First-principles data

SevenNet-0 (machine-learned potential) run on SnSi7C4Ge4 [P3m1] finished: heat of formation = 0.18 eV/atom
r²SCAN run on hexagonal LaZnSn [P63/mmc, No. 194] finished: D_calc = 6.77 g cm⁻³, formation energy ΔE_cp relative to the most competing phases = 45 meV atom⁻¹, crystal binding energy relative to isolated atoms = 3.61 eV/atom, D(E_F) = 0.65 per eV per atom
HSE06+D3 run on trigonal cadmium(II) sulfide [P3m1, No. 156] finished: computed lowest direct bandgap = 2.07 eV, D_calc = 5.01 g cm⁻³ [expt.: CdS (P63mc): band gap = 2.42 eV; CdS (hexagonal, P63mc): density = 4.826 g/cm³ (single crystal, 298 K)]
r²SCAN run on CuV2S4 [I41/amd] finished: computed band gap E_g = 0.00 eV [expt.: CuV2S4 (spinel, Fd-3m): band gap = 0 eV (a metal, no gap)]
LAK run on sellaite (magnesium fluoride), uniaxial strain ε = -1% along [001] finished: volume = 10.7 Å³ per atom [expt.: unstrained MgF2 (P42/mnm): volume = 10.88 Å³/atom (diffraction)]
r²SCAN run on GaAlN2 [R3m], +0.8% biaxial strain in the (0001) plane finished: computed smallest direct gap = 3.134 eV
vdW-DF2 run on triclinic K2Li8TaNbO10 [P1, No. 1] (remark: doubtful) finished: effective mass of electrons = 7.78 m_0
r²SCAN run on rhombohedral Ca2HfTaN4 [R-3m, No. 166] finished: heat of formation = -1.62 eV/atom
r²SCAN run on tetragonal LaIrSi3 [I4mm, No. 107] finished: volume = 18.1 Å³ per atom [expt.: volume = 18.04 Å³/atom (diffraction)]
MACE-MPA-0 (machine-learned potential) run on monoclinic Sr2SeSO6 [Pm, No. 6], SL with (m, n) = (1, 1) finished: heat of formation = -2.19 eV/atom
r²SCAN+rVV10 run on cubic Lu2SnSe4 [Fd-3m, No. 227] finished: maximum eigenvalue of the hole effective-mass tensor = 0.60 m_0, vertical energy spacing from the valence band edge to the next band below = 0.00 eV, minimum interband spacing to the next-higher band over near-edge electron states = 0.00 eV, minimum splitting between the top two valence bands near the VBM = 0.00 eV, average effective mass of the heavier carrier = 0.68 m_0
r²SCAN+D4 run on BiThO3(IO3) [Pca21] (remark: without LO-TO splitting) finished: maximum zone-center phonon frequency (no LO-TO splitting) = 781 cm-1
r²SCAN run on C54 titanium disilicide [Fddd, No. 70], uniaxial strain ε = -1.5% along [010] finished: DOS near E_F (about ±0.2 eV) = 0.340 states/eV per atom, direction-averaged Drude plasma frequency = 5.369 eV, ρ × λ (directional average) = 12.03 10⁻¹⁶ Ω m², E(ε) − E(0) = 3.422 meV atom⁻¹, axial stress under uniaxial loading (tensile positive) = -5.259 GPa [expt.: unstrained TiSi2 (Fddd): plasma energy = 4.2 eV (Drude fit to optical constants)]
HSE06 defect energies in mass action run on Al-doped 4H-SiC (10^18.1 cm⁻³) grown at 1600 °C with an anion share of 1 finished: log10 of the free hole concentration p in cm⁻³ = 17.12, decimal logarithm of the compensation charge density in cm⁻³ = 12.1, supersaturation expressed as a chemical potential difference = -0.968 eV
r²SCAN run on β-tin(II) fluoride (remark: without LO-TO splitting) finished: maximum zone-center phonon frequency (no LO-TO splitting) = 454 cm-1
PBE+D3(BJ) run on BN [F-43m], -4.5% biaxial strain in the (001) plane finished: E(ε) − E(0) = 73.45 meV atom⁻¹, average in-plane normal stress (+ tensile, − compressive) = -47.47 GPa
PBEsol run on rhombohedral Li12Zn3Al3Sn2 [R3m, No. 160], wavelength: 800, thickness: 10 finished: a* value = -9, CIELAB b* = -21, C* = 23, solar-weighted absorptance of a planar surface = 36 %, visible light transmittance of a film 10 nm thick = 47 %, width of the hyperbolic energy window = 0.00 eV
PBEsol, with the gap widened to HSE06's run on hexagonal ordered Na0.5Li0.5O [P63/mmc, No. 194], carriers: electrons finished: high-frequency dielectric constant with the band gap corrected to the HSE06 value = 2.4, static dielectric constant ε_0 with a scissor correction to the HSE06 gap = 5.8
r²SCAN run on tetragonal Cs4NiFe3O8 [P-4, No. 81] finished: largest local moment = 3.47 μB, saturation magnetization = 0.08 T
r²SCAN+D4 run on orthorhombic SbAsS2F2 [Pmc21, No. 26] finished: volume = 20.4 Å³ per atom
r²SCAN run on tetragonal Cs3Cd4As4 [I4/mmm, No. 139] finished: magnetization M = 0.00 μB per atom
PBE run on ZrTiSi4 [F222], (110) surface, 6.4 Å film finished: surface energy = 1.96 J/m2
PBE+D3(BJ) run on cubic GaB3P4 [P-43m, No. 215] (remark: doubtful: the gap is so narrow that the bands may be inverted) finished: effective mass of electrons = 0.23 m_0
r²SCAN run on monoclinic W4Mo2Ir3Ag3 [Pm, No. 6], (001) in-plane biaxial strain of -1% finished: DOS near E_F (about ±0.4 eV) = 0.599 states/eV per atom, E(ε) − E(0) = 5.191 meV atom⁻¹, average in-plane normal stress (+ tensile, − compressive) = -5.249 GPa